Calculated properties

We ran r²SCAN on tetragonal Sr-Pt-Ag-Zn compound Sr2Pt4AgZn3 [#115] and found that its interband contribution to ε2 at 0.5 eV is 40, its interband contribution to ε2 at 0.75 eV is 32, its interband contribution to ε2 at 1 eV is 46, its interband contribution to ε2 at 1.25 eV is 39, its interband contribution to ε2 at 1.5 eV is 25 and its interband contribution to ε2 at 2 eV is 15. When the ScIn3/gallium nitride (000-1) interface is calculated with r²SCAN with HSE06 band edges (remark: this method failed its lab check), the n-SBH is 1.19 eV and the p-SBH is 1.96 eV. When tetragonal GdTe2 (gadolinium telluride) [#129] is calculated with PBEsol+SOC (remark: doubtful), the electronic DOS in a window of about ±0.2 eV centered on the Fermi energy is 0.816 states/eV per atom. When YMgAg [P-62m] is calculated with r²SCAN, the elastic stiffness C11 is 82.4 GPa, the elastic stiffness C12 is 44.2 GPa, the elastic stiffness C13 is 57.5 GPa, the elastic stiffness C33 is 70.9 GPa and the elastic stiffness C44 is 33.7 GPa. When tetragonal Ba-Pd-Pt-Bi compound Ba2PdPt3Bi4 [#115] is calculated with r²SCAN+rVV10, the spectral extent of optical hyperbolicity is 0.00 eV and the average interband ε₂ between 800 and 2500 nm is 29. When ScCuSi [P-62m] is calculated with r²SCAN + spin-orbit coupling (remark: The undoped crystal's own electrons and holes change the coefficient by 10 μV/K or more up to 10²¹ per cm³ at 300 K, up to 10²¹ at 600 K and up to 10²¹ at 900 K, and the second set's often at heavier doping and lower temperature too. Those values, of which some even have their sign reversed, hang on the overlap, and on giving electrons and holes the same relaxation time. r2SCAN can close a real gap. HSE06 gives these bands no gap), the ratio of a-axis electrical conductivity to relaxation time at 300 K without doping is 65 ×10¹⁸ per Ω m s, the ratio of a-axis electrical conductivity to relaxation time at 600 K without doping is 65 ×10¹⁸ per Ω m s, the ratio of a-axis electrical conductivity to relaxation time at 900 K without doping is 67 ×10¹⁸ per Ω m s, the intrinsic c-axis conductivity normalised by the relaxation time τ at 300 K is 160 ×10¹⁸ per Ω m s, the intrinsic c-axis conductivity normalised by the relaxation time τ at 600 K is 160 ×10¹⁸ per Ω m s and the intrinsic c-axis conductivity normalised by the relaxation time τ at 900 K is 160 ×10¹⁸ per Ω m s. We ran r²SCAN on tetragonal SrLaSi4 (strontium lanthanum silicide) [#119] and found that its formation energy per atom is -0.57 eV atom⁻¹. When tolbachite (CuCl2) is calculated with HSE06, the highest Cu on-site moment magnitude within atom-centered spheres is 0.65 Bohr magnetons and the highest Cl on-site moment magnitude within atom-centered spheres is 0.14 Bohr magnetons. In experiments on it, the ordered moment is 0.5 μB (monoclinic layered, for Cu, 2 K, neutron powder diffraction). We ran r²SCAN on BaAu2GaSi [P4/nmm] (remark: metallic, and in good metals electrons carry most of the heat) and found that its B/G is 2.36, its longitudinal speed of sound is 3.61 km s⁻¹, its transverse elastic wave velocity vt is 1.88 km s⁻¹, its average speed of sound is 2.10 km s⁻¹, its Debye temp. is 224 K and its minimum lattice contribution to the thermal conductivity is 0.52 W m⁻¹ K⁻¹. We ran r²SCAN+rVV10 with HSE06 band edges on a S self-interstitial in rhombohedral Ag3VSe3S [#160] (under the most favorable growth conditions for the defect) and found that its ΔEf(q = -2) with the Fermi energy at the VBM is 4.54 eV. When Sr3Zn2Al7 [R-3m] is calculated with r²SCAN, the spectral extent of optical hyperbolicity is 0.00 eV and the average interband ε₂ between 800 and 2500 nm is 45. When triclinic Cu6OF11 [#1] is calculated with r²SCAN, the bulk modulus B is 95 GPa. We ran r²SCAN + spin-orbit coupling on holes in MgF2 [Pbcn] (remark: The holes are so heavy that they may hop rather than move in bands, which the calculation assumes) and found that its maximum PF/τ at 300 K is 20 ×10¹⁰ W/(m K² s), its maximum PF/τ at 600 K is 26 ×10¹⁰ W/(m K² s) and its maximum PF/τ at 900 K is 28 ×10¹⁰ W/(m K² s). We ran HSE06 on a vacancy of O next to a vacancy of Si in HfSiO4 [I41/amd] (remark: v_O–v_Si can rearrange into a lower defect) and found that its defect magnetic moment μ in the q = -2 state is 0 Bohr magnetons and its defect magnetic moment μ in the q = -3 state is 1 Bohr magnetons. We ran r²SCAN+D3(BJ) on a sheet of HfPtSe3Te [C2/m] (2 layers) and found that its cleavage energy Ecl is 0.42 J/m2. We ran LDA on a (100)-oriented surface of tetragonal Ir2Zn2B (iridium zinc boride) [#127] (8.5 Å slab) and found that its workfunction is 4.24 eV. We ran HSE06 on tetragonal Mg-In-Ga compound Mg12In3Ga [#123] (remark: doubtful) and found that its electronic DOS in a window of about ±0.4 eV centered on the Fermi energy is 0.332 states/eV per atom. We ran r²SCAN on orthorhombic Nd(SeO3)Cl [#62] and found that its Se–O nearest-neighbor distance is 1.67 Å, its Nd–O nearest-neighbor distance is 2.39 Å and its Nd–Cl nearest-neighbor distance is 2.80 Å. We ran r²SCAN on hexagonal La5Sb3 (lanthanum antimonide) [#193] and found that its bulk modulus B is 55 GPa. We ran r²SCAN+U+rVV10 on monoclinic In2V3Cl8 (indium vanadium chloride) [#12] and found that its max. atomic-sphere spin moment ms is 2.47 Bohr magnetons. We ran BEEF-vdW on Nb2Os3Sn2 [R3m] and found that its average volume per atom is 18.2 A^3/atom. We ran r²SCAN+rVV10 on rhombohedral AuCrTe2 (gold chromium telluride) [#166] and found that its magnetic moment is 0.00 μB/atom. We ran r²SCAN on Hf5Si4 [P63/mcm] and found that its length of lattice vector a is 8.114 Å and its lattice parameter c is 5.553 Å. When Au2Al2SSe3 [C2] is calculated with r²SCAN (remark: without LO-TO splitting), the highest phonon wavenumber at q = 0 (without LO–TO splitting) is 392 cm-1. When orthorhombic CuGaTeSe [#25] is calculated with HSE06, the calculated energy band gap is 0.36 eV. As measured, CuGaTeSe (I-42d) has a band gap of 1.5 eV (film, optical transmittance and reflectance). We ran r²SCAN on tetragonal Fe-Pd compound Fe2Pd5 [#139] and found that its average energy of a set of vacancies is 1.24 eV. We ran r²SCAN+rVV10 on tin indium zirconium germanium oxide glass (In/(Sn+In+Zr+Ge) = 0.35, Zr/(Sn+In+Zr+Ge) = 0.14, Ge/(Sn+In+Zr+Ge) = 0.06) (remark: a learned potential made the glass) and found that its high-frequency relative permittivity (ε∞) is 4.30 and its zero-frequency dielectric constant is 16.4. When monoclinic Ta-Au compound TaAu5 [#12] (9 GPa) is calculated with PET-OMAD-S (machine-learned potential), the softest optical mode frequency at q = 0 (negative if unstable) is 48.80 cm-1. We ran r²SCAN on monoclinic Pd-Au-Zn compound PdAuZn6 [#12] and found that its reflectivity (450 nm) is 62 %, its reflectivity (550 nm) is 71 %, its reflectivity (633 nm) is 74 % and its reflectivity (650 nm) is 74 %. We ran r²SCAN+rVV10 with HSE06 band edges on the orthorhombic silicon disulfide (010)/cubic SrN2O6(100) interface and found that its hole barrier from SiS2 into SrN2O6 is 2.69 eV and its electron barrier from SrN2O6 into SiS2 is 0.780 eV. When Sc2PuCl6 [C2/m] is calculated with r²SCAN+rVV10, the in-plane me* is 3.4 m_e, the electron effective mass mn* (density of states) is 7.8 m_e, the effective density of states at the conduction band edge at 300 K is 5.5e+20 cm^-3, the energy separation to the next conduction band of the same spin is 0.01 eV, the hole eff. mass is 3.1 m_e and the in-plane hole effective mass is 4.0 m_e. When Ga substituting for Cu (site 1 of 2) in CuPtF6 [P-1] (1 in 6) is calculated with B3LYP (remark: doubtful), the calculated widest gap in the density of states around EF is 1.500 eV.